Simulation summary

crystal & space group & case & experiment & functional & remark & result \\
\hline
Cu2InGaO4 & P-3m1 & - & - & DFT-r2SCAN & - & strongest Raman line 693 cm-1; strongest Raman line percent of area 40; strongest Raman line efficiency 33 ×10⁻⁹ per cm per sr; total Raman efficiency 84 ×10⁻⁹ per cm per sr; mean electronic permittivity 5.23 \\
PtCs2Po2 & Immm & - & - & r2SCAN+rVV10 shifted to the HSE06 gap & - & refractive index at long wavelengths 2.70; electronic permittivity 7.27; refractive index at 589 nm 3.35; birefringence at long wavelengths 0.833; birefringence at 589 nm 1.641; onset of direct absorption at 1 per μm 2.02 eV \\
Co2MnMg & P4/mmm & - & - & HSE03 & doubtful: it relaxed to a cell whose proportions differ from the given one's by over 8% & density of states within about 0.2 eV of the Fermi level 0.443 states/eV per atom; spin polarisation near the Fermi level -32.20 %; shear modulus (Hill average) 47.76 GPa; Young's modulus (Hill average) 115.7 GPa; elastic constant C11 100.8 GPa; elastic constant C12 56.11 GPa \\
Zn2MgO3 & P-3m1 & - & Zn2MgO3 (alloy, P63mc): band gap = 3.99 eV (film, optical transmission) & PBEsol+U & - & computed band gap 2.22 eV \\
PdCuO3 & P-1 & - & - & DFT-r2SCAN & - & electron density of states mass 7.2 m_e; effective density of conduction states at 300 K 4.8e+20 per cm³; distance to the next conduction band of its spin 0.53 eV; hole mass 2.5 m_e; hole density of states mass 5.1 m_e; effective density of valence states at 300 K 2.9e+20 per cm³ \\
Ga2AuCs & Cmcm & - & - & DFT-HSE06 & - & computed band gap 0.00 eV \\
Al2SSeTe & P1 & P1 order with 52% unlike pairs & - & DFT-r2SCAN & - & density 3.638 g/cm³; mean distance to the nearest neighbour 2.377 Å; lattice constant a 6.903 Å; lattice constant b 6.973 Å; lattice constant c 8.793 Å \\
Al8Mo3 & C2/m & (112) facet & - & DFT-r2SCAN & - & work function 4.33 eV \\
Ni2Co3 & P4/mmm & +1.5% biaxial strain in the (110) plane & unstrained Co0.6Ni0.4 (alloy, Fm-3m): saturation moment per atom = 1.33 μB & DFT-HSE06 & - & net moment 1.41 μB/atom \\
NaScPo2 & R-3m & - & - & r2SCAN+rVV10 & - & distance to the next valence band 0.00 eV \\
ZnCdMg4O6 & C2/m & - & - & r2SCAN-L & doubtful: it includes the strain energy of another functional's geometry & energy of formation -2.34 eV/atom \\
GaRu4Ti3 & Pmmm & - & - & DFT-r2SCAN & - & field gradient Vzz (Ga) 2.84 ×10²¹ V/m²; field gradient's asymmetry (Ga) 0.56; quadrupole coupling size (Ga) 11.7 MHz; highest NQR line (Ga) 6.16 MHz \\
Bi2AuY & P4/nmm & - & - & r2SCAN+rVV10 & - & shear modulus 21.9 GPa; Young's modulus 59.6 GPa; Poisson ratio 0.36; density 11.4 g/cm³; hydrostatic bulk modulus 72.6 GPa; universal anisotropy index 0.22 \\
VOF3 & P21/c & - & VOF3 (phase not stated): density = 2.459 g/cm³ (293 K, pycnometry) & r2SCAN+rVV10 & - & energy above hull 0.0 meV/atom; cohesive energy 4.98 eV/atom; density 3.25 g/cm³ \\
SnAl4Ni & P4/mmm & - & - & DFT (LDA) & - & lowest optical phonon at the zone centre (negative if imaginary) 107.6 cm⁻¹ \\
Pt2Pd8Ni & C2/m & - & - & DFT-r2SCAN & - & volume 14.7 Å³/atom \\
NaFeBr4 & Pnma & - & - & r2SCAN+U+rVV10 & - & mean Bader basin volume (Na) 10.2 Å³; mean Bader basin volume (Fe) 12.2 Å³; mean Bader basin volume (Br) 40.3 Å³ \\
Sc3Y & P63/mmc & - & - & DFT-r2SCAN & - & states at the Fermi level 0.84 per eV per atom \\
HgPb2Se2Te & P-3m1 & - & - & rSCAN & - & volume 29.0 Å³/atom \\
Ru5TaSi4 & P4/mmm & - & - & DFT-r2SCAN & - & lowest optical phonon at the zone centre (negative if imaginary) 22.02 cm⁻¹ \\
LaSiP3 & P21/c & sulfur-for-phosphorus substitution (S(P)), site 4e at 0.32 0.71 0.74 & - & DD-RSH-CAM & - & transition level above valence band (+1/0) 1.19 eV; transition level below conduction band (+1/0) 0.02 eV \\
CaRbH3 & Pm-3m & - & - & AFQMC & - & bulk modulus 29 GPa \\
Mn3FeSn2(PO4)6 & P1 & - & - & r2SCAN+U & - & mean Bader charge (Mn) 1.73 e; mean Bader charge (Fe) 2.03 e; mean Bader charge (Sn) 2.68 e; mean Bader charge (P) 3.89 e; mean Bader charge (O) -1.50 e \\
AgSbSe2 & Cm & - & - & r2SCAN+rVV10 & - & permittivity at 633 nm (ε1) -7.3; permittivity at 633 nm (ε2) 20 \\
GaCr2C & P63/mmc & - & bulk modulus = 188 GPa (powder, synchrotron XRD in a diamond anvil cell to 50 GPa) & AM05 & - & bulk modulus 204 GPa \\
CsNa2Fe3P4O14Cl & C2/c & - & - & r2SCAN+U & - & Curie Weiss temperature -31 K \\
In5P3Sb2 & Imm2 & +4.5% biaxial strain in the (001) plane & - & DFT-r2SCAN & - & energy relative to the unstrained cell 25.75 meV/atom; mean in-plane stress, positive in tension 3.008 GPa \\
PuInF6 & Fm-3m & - & - & r2SCAN+U & - & field gradient Vzz (In) -1.52 ×10²¹ V/m²; field gradient's asymmetry (In) 0.00; quadrupole coupling size (In) 28.3 MHz; highest NQR line (In) 4.72 MHz; field gradient Vzz (F) 9.34 ×10²¹ V/m²; field gradient's asymmetry (F) 0.01 \\
Mn2YCP & Cmcm & - & - & DFT-r2SCAN & - & absorption of a small sphere in water (400 to 700 nm) 15 μm²/μm³; absorption of a small sphere in water (700 to 1350 nm) 4.9 μm²/μm³ \\
SnAuSm & P63mc & - & - & DFT-r2SCAN & - & field gradient Vzz (Sn) 9.40 ×10²¹ V/m²; field gradient's asymmetry (Sn) 0.00 \\
MoRu2Ge & P4/mmm & - & - & DFT-r2SCAN & - & unscreened plasma energy of free electrons 6.18 eV; least unscreened plasma energy over polarisations 4.42 eV; sunlight absorbed by an opaque piece 39 %; daylight through a 10 nm film 15 %; width of hyperbolic range 0.00 eV; mean interband ε2 from 800 to 2500 nm 25 \\
Zn2BaSi & P63/mmc & - & - & PET-OMat-S (machine-learned potential) & - & shear modulus (Hill average) 11.18 GPa; Young's modulus (Hill average) 30.56 GPa; energy relative to the R3m structure 19.89 meV/atom; Poisson's ratio (Hill average) 0.366; longitudinal speed of sound in a polycrystal 3.232 km/s; transverse speed of sound in a polycrystal 1.484 km/s \\